Laboratory data

compound & method & volume of the conventional unit cell \\
\hline
NaBr (NaCl structure, Fm-3m, 8 atoms per cell, x-ray diffraction) & experiment & 209.6 Å³, or 26.20 Å³ per atom \\
NiS (millerite, R3m, hexagonal axes, 18 atoms per cell, hexagonal setting, crystal structure quoted from earlier work) & experiment & 252 Å³, or 14.00 Å³ per atom \\
InBF4 (Pnma, 24 atoms per cell, diffraction) & experiment & 386.1 Å³, or 16.09 Å³ per atom \\
NiMn (L1_0, P4/mmm, Z = 1, small primitive tetragonal cell) & experiment & 24 Å³, or 12.00 Å³ per atom \\
NpTe (Fm-3m, Z = 4, 300 K) & experiment & 238.1 Å³, or 29.76 Å³ per atom \\
K2TcH9 (hexagonal, K2ReH9 type, P-62m, Z = 3, single crystal) & experiment & 447.5 Å³, or 12.43 Å³ per atom \\
ZnCu2Ni (P4/mmm, 4 atoms per cell) & experiment & 48.03 Å³, or 12.01 Å³ per atom \\
Cu2MnSn (cubic fcc, Fm-3m, 16 atoms per cell) & experiment & 234.5 Å³, or 14.66 Å³ per atom \\
SiC (6H, P63mc, Z = 6, high purity) & experiment & 124.2 Å³, or 10.35 Å³ per atom \\
C2H (P21/c, Z = 24, diffraction) & experiment & 714.4 Å³, or 9.92 Å³ per atom \\
Ti2S (Pnnm, Z = 12, diffraction) & experiment & 529.8 Å³, or 14.72 Å³ per atom \\
V2GeN (P63/mmc, Z = 2, powder XRD) & experiment & 94.7 Å³, or 11.84 Å³ per atom \\
Ho4Sb3 (I-43d, 28 atoms per cell, diffraction) & experiment & 746.6 Å³, or 26.67 Å³ per atom \\
Rb7NbAs4 (Pmn21, Z = 2, diffraction) & experiment & 868.3 Å³, or 36.18 Å³ per atom \\
ZnH8O4F2 (Pca21, 60 atoms per cell, diffraction) & experiment & 503.6 Å³, or 8.39 Å³ per atom \\
LiMgSb (antifluorite type, F-43m, Z = 4) & experiment & 290.5 Å³, or 24.21 Å³ per atom \\